DFT results

* BaAg3In2 (Cmcm): DFT-r2SCAN unscreened Drude plasma energy 3.51 eV, minimum principal-axis bare plasma energy ħω_p,min 2.90 eV, lowest plasmon frequency 8.99 eV, quasi-static Q_LSPR (−ε_1/ε_2) at 633 nm 0.45, solar absorptivity of the opaque material 37 %, T_vis of a 10 nm film 30 %
* ZnGaAlO4 (Imma), europium substitutional on zinc: r²SCAN with HSE06 band edges PL FWHM (300 K, hole capture, initial charge 0) 0.60 eV
* cubic ScPt(110)/hexagonal AlN(10-10) contact: r²SCAN+rVV10 with HSE06 band edges (remark: this method failed a lab check: a barrier's change between two metals on one substrate) n-type Schottky barrier height 2.83 eV, p-type Schottky barrier height 2.81 eV
* Ti8TaV15O56 (R3): DFT-r2SCAN net magnetic moment μ 0.00 Bohr magnetons per atom
* Rb3Li2VF9 (C2/m): r²SCAN+U m_h* along a 36 m_0
* BaPt2InSn (P21/m), (1 0 0) facet, terminated by Sn over Pt: DFT-r2SCAN work function 3.62 eV
* Cs10Mo6N15 (R-3c): DFT-r2SCAN V/N 23.1 Å^3/atom
* CaCdPH (R-3m): SevenNet-l3i5 (machine-learned potential) K_0 50 GPa
* ZrSi2/Si(100) stack, with interfacial S: r²SCAN with HSE06 band edges (remark: this method failed its lab check) n-type Schottky barrier height 0.40 eV, p-type Schottky barrier height 0.72 eV
* GaSiTe (R-3m): optB86b-vdW density 4.62 g/cc, energy relative to competing phases 33 meV/atom
* diindium pentatelluride(I): DFT (LDA) (remark: doubtful) reciprocal of the direction-averaged inverse hole effective mass 1.223 m_0
* Cr4BiSe8 (R-3m), neutral selenium-site vacancy (site 1 of 2), 26-atom cell: DFT-r2SCAN average displacement of first-nearest-neighbor atoms away from the defect site 0.210 angstrom, maximum host-atom displacement Δr_max 0.210 angstrom
* CsRbTcO4 (P21/m): DFT-r2SCAN site-averaged Tc spin moment (incl. induced contributions) 1 μ_B
* ordered Ta0.6Nb0.4C (Immm), (0 1 0) facet, 8.9 Å film: BEEF-vdW (remark: doubtful: it includes the strain energy of another functional's geometry) specific surface energy 1.62 J m⁻²
* w-BN (P63mc), -1.2% uniaxial strain along [1-100]: PET-OMat-S (machine-learned potential) V/N 5.9 Å^3/atom [experimental value: unstrained BN (F-43m): volume = 5.91 Å³/atom (diffraction)]
* Fe7Mn3PdNi3 (P4mm): DFT-PBEsol (remark: doubtful) isotropic aggregate V_S 3.628 km s⁻¹, Debye temperature (elastic) 540.7 K